Calculated properties

Within a learned potential, quasi-harmonic to first order, on a structure that the potential relaxed and DFT didn't, Cu3 Sb4 Y3 (I4̄3d) is found to have a direction-averaged linear CTE at 300 K (MLIP) of 12.7 10⁻⁶/K, an average coefficient of linear thermal expansion between 300 and 1000 K from a machine-learned interatomic potential of 13.1 10⁻⁶/K, a mean Grüneisen constant at 300 K using a machine-learned force field of 1.77, a MLIP-predicted isochoric thermal pressure coefficient at 300 K of 3.28 MPa/K, a lattice thermal expansion coefficient (1/a)(da/dT) at 300 K with an ML potential of 12.7 10⁻⁶/K and a coefficient of thermal expansion in the b direction at 300 K calculated with a machine learning interatomic potential of 12.7 10⁻⁶/K. Within r2SCAN+rVV10, Ag3 O4 P1 (Pmn2₁) is found to have a V/N of 13.5 Å3/atom. In the lab, Ag3 O4 P1 (P-43n) shows a volume of 13.68 Å³/atom (diffraction). Within rev-vdW-DF2, I14 Pb6 Si1 (R3̄) is found to have a ρ of 5.80 g/cm³ and an E_hull (compound itself excluded from the hull) of 34 meV atom⁻¹. Within r2SCAN, of the electrons alone, at long wavelengths, C4 O4 Sr1 (I4/mcm) is found to have an index of refraction of 1.767 and an optical birefringence of 0.174. Within PBEsol, O2 Ru1 (P4₂/mnm) (+1% equibiaxial strain in (001)) is found to have a strain perpendicular to the (001) plane of -0.744 %. Bi2 O4 Se1 Th1 (P4/mmm) was studied in r2SCAN, where its V/N equals 17.3 Å3/atom. Bi1 Sc1 Te3 (C2/m) was studied in r2SCAN, where its optical dielectric constant equals 14.32. I6 Po1 Tl2 (Fm3̄m) was studied in r2SCAN+rVV10, where its V/N equals 42.1 Å3/atom. Within PBEsol, LiBaAs (P-6m2) (+2.4% biaxial strain in the (0001) plane, other dimensions held) is found to have an E(ε) − E(0) of 8.903 meV atom⁻¹ and an average in-plane stress (tensile positive) of 2.175 GPa. Within PET-OMat-S+D3(BJ) (machine-learned potential), a 2D sheet of rhombohedral MoS₂ (number of layers: 1) is found to have an energy of cleavage of 0.49 J/m². Within r2SCAN with spin-orbit coupling, WO3 (P21/c) is found to have a valence-band-edge spin splitting calculated with r²SCAN of 0.000 meV, a Rashba parameter at the VBM (r2SCAN) of 0.00 eV Å, a r²SCAN spin-splitting energy ΔE at the CBM of 0.000 meV, a Rashba parameter at the conduction band minimum (r2SCAN) of 0.00 eV Å and a valence-band-edge valley splitting calculated with r²SCAN of 0.000 meV. Within HSE06, a sheet of Bi2Se3 is found to have a computed bandgap energy of 1.43 eV. Within HSE06, BaMgS2 (Cmc21) is found to have a computed bandgap energy of 3.31 eV. Within r2SCAN, Al1 Si1 Zr2 (P2₁/m) (spin-unpolarized) is found to have a V/N of 18.8 Å3/atom. Within MS2, rock-salt TiN is found to have a DOS within ~0.4 eV of EF of 0.401 states/eV per atom. Within LDA, Ca1 Cu1 Sb1 (P6₃/mmc) (remark: doubtful) is found to have a DOS within ~0.2 eV of EF of 0.060 states/eV per atom. H vacancy in KGaH2 (Pnma) was studied in the study of a defect (r2SCAN, against HSE06's band edges), where its defect formation energy at mid-gap under the most favorable growth conditions equals 0.70 eV. Within isotropic Eliashberg theory in PBEsol, SrGaSi (P63/mmc) is found to have a superconducting critical temperature Tc from the isotropic Eliashberg equations of 7.5 K. Within HSE06, Hf7O10F8 (P2/m) is found to have a V/N of 13.7 Å3/atom. CsTlO2 (R-3m) was studied in PBEsol, quasi-harmonic to first order, where its PBEsol coefficient of linear thermal expansion (CLTE) at 300 K, averaged over the three axes equals 18.3 10⁻⁶/K, its PBEsol Grüneisen parameter γ at 300 K equals 2.00 and its isochoric thermal pressure coefficient at 300 K calculated with the PBEsol functional equals 4.20 MPa/K. Within PBEsol, Cs2 I6 Sn1(111) (Fm3̄m) (6.7 Å slab) is found to have a computed lowest direct bandgap of 0.576 eV. Within PBEsol, Cd1 S3 Se1 Zn3 (P3m1) (+3% equibiaxial strain in (0001)) (remark: without LO-TO splitting) is found to have a maximum zone-center phonon frequency (no LO-TO splitting) of 326 1/cm. Antimony-site titanium in Li1 Na1 Nb1 O6 Sb1 (R3) (1 in every 4 substituted) was studied in PBE, where its a-axis lattice constant equals 5.371 angstrom, its unit-cell edge length c equals 13.82 angstrom, its average bond length at the dopant site (6 nearest neighbors) equals 1.994 angstrom and its ΔV_atom/V_atom equals 0.188 %. Within r2SCAN, Ga2 Li3 (R3̄m) is found to have a product of resistivity and electron mean free path along the c direction of 17.57 10⁻¹⁶ Ω m². Within r2SCAN, B2 C1 Rh2 U1 (I4/mmm) (remark: the magnetic order is undecided) is found to have a largest local moment of 1.99 μ_B, a net magnetization of 0.00 T, a magnitude of the spin polarization at the Fermi level of 0.0 % and an E(lowest non-FM order) − E(FM) of 0.0 meV per magnetic atom. Within PET-OMAD-S (machine-learned potential), In2 Li1 Ru1 (Fm3̄m) (remark: without LO-TO splitting) is found to have a maximum zone-center phonon frequency (no LO-TO splitting) of 342 1/cm. Within PBE, C2 Si1 Ti1 (P4̄m2) is found to have a computed bandgap energy of 0.44 eV. β-SrCN₂ (-1.6% equibiaxial strain in (0001)) was studied in LDA, where its electron band mass equals 0.55 mₑ. Within r2SCAN, Al1 Ca1 Si1 (I4₁md) is found to have a V/N of 22.0 Å3/atom. Within PBEsol, Ag1 La1 (Pm3̄m) is found to have a V/N of 26.4 Å3/atom. Experiment gives it a volume of 26.58 Å³/atom (diffraction). PbV2O6 (C2/m) was studied in r2SCAN+rVV10, where its ρ equals 5.83 g/cm³, its E_hull (compound itself excluded from the hull) equals 24 meV atom⁻¹ and its cohesive energy equals 5.66 eV/atom. Experiment gives PbV2O6 (Pnma) a density of 5.88 g/cm³. Ge1 O3 Sn1 (R3̄) was studied in r2SCAN, where its Fröhlich coupling constant for electrons equals 1.98, its electron Fröhlich polaron binding energy E_pol equals 141.3 meV, its Fröhlich polaron coupling constant αh of valence-band holes equals 1.47, its Fröhlich polaron binding energy for holes equals 105.1 meV, its high-frequency dielectric constant ε∞ used in the polaron model equals 4.12 and its ε_static (polaron model input) equals 9.0.